Q: What does DFT-r2SCAN give for Fe<sub>3</sub>Pt [Fm-3m]?
A: The D<sub>calc</sub> is 11.59 g/cm^3, the decomposition energy (negative if stable) is 26 meV/atom, the crystal binding energy relative to isolated atoms is 5.10 eV per atom and the D(E<sub>F</sub>) is 0.58 per eV per atom.

Task: estimate the DFT-r2SCAN result for LuIrSn [P-62m].
Answer: D<sub>calc</sub> 13.31 g/cm^3, crystal binding energy relative to isolated atoms 5.79 eV per atom and D(E<sub>F</sub>) 0.56 per eV per atom

Measurements on unstrained Al0.5Ga0.5As (alloy, F-43m) find a thermal conductivity of 11 W/(m K) (alloy).
Q: What does DFT-PBEsol give for GaAlAs2 [P3m1] (+1.2% uniaxial strain along [0001])?
A: The lowest q = 0 optical phonon frequency ν<sub>opt</sub> (minus sign if imaginary) is 61.80 cm⁻¹, the mean κ<sub>lat</sub> (T = 300 K) is 31.88 W/mK, the in-plane (⊥ c) lattice thermal conductivity at 300 K is 34.36 W/mK, the phonon thermal conductivity along the c-axis at 300 K is 26.92 W/mK and the lattice thermal conductivity (κ<sub>xx</sub> + κ<sub>yy</sub> + κ<sub>zz</sub>)/3 at 300 K with one isotope per element is 32.31 W/mK.

When AgO (P21/c) is measured, the density is 7.5 g/cm³ (298 K).
Q: What does DFT-r2SCAN give for AgO [P21/c]?
A: The D<sub>calc</sub> is 7.60 g/cm^3, the decomposition energy (negative if stable) is -36 meV/atom and the crystal binding energy relative to isolated atoms is 3.01 eV per atom.

Q: What does r²SCAN+U give for hexagonal FeInO<sub>3</sub> [P6<sub>3</sub>/mmc]?
A: The E(lowest non-FM order) − E(FM) is -189 meV per magnetic atom.

Task: estimate the DFT-r2SCAN result for Cs2Te3 [Cmc21].
Answer: ε<sub>inf</sub> 7.48

Task: estimate the r²SCAN+rVV10 result for Eu<sub>3</sub>SnTeI<sub>6</sub> [R3m].
Answer: ΔE<sub>f</sub> -1.46 eV per atom

Task: estimate the DFT-r2SCAN result for Pb<sub>3</sub>(PO<sub>4</sub>)<sub>2</sub> [C2/c].
Answer: magnetic moment per atom 0.00 Bohr magnetons per atom

Q: What does r²SCAN+D4 give for (SCl3)(BrCl4) [Cm]?
A: The magnetic moment per atom is 0.00 Bohr magnetons per atom.

Q: What does the learned potential PET-OMATPES, at its own relaxed structure and not DFT's give for LiBiFe<sub>2</sub>O<sub>6</sub> [Fdd2]?
A: The equilibrium volume predicted by a machine-learned interatomic potential is 11.56 Å3/atom, the MLIP formation energy (MLIP-relaxed structures) is -1.445 eV per atom and the ΔE<sub>MLIP</sub> vs. competing phases (all phases MLIP-relaxed) is 32 meV/atom.

Measurements on unstrained AlAs (zinc blende, F-43m) find a highest zone-centre phonon of 363 cm⁻¹ (Raman).
Q: What does DFT-PBE give for AlAs (+1.5% [001] uniaxial strain) (remark: without LO-TO splitting)?
A: The highest Γ-point phonon frequency is 346 cm⁻¹.

Q: What does DFT-r2SCAN give for HfZrH [Cmme]?
A: The ω<sub>max</sub>(Γ) without LO-TO splitting is 1374 cm⁻¹, the minimum optical vibrational frequency is 96 cm⁻¹ and the ν(H) for oscillation in unison with its own images is 1323 cm⁻¹.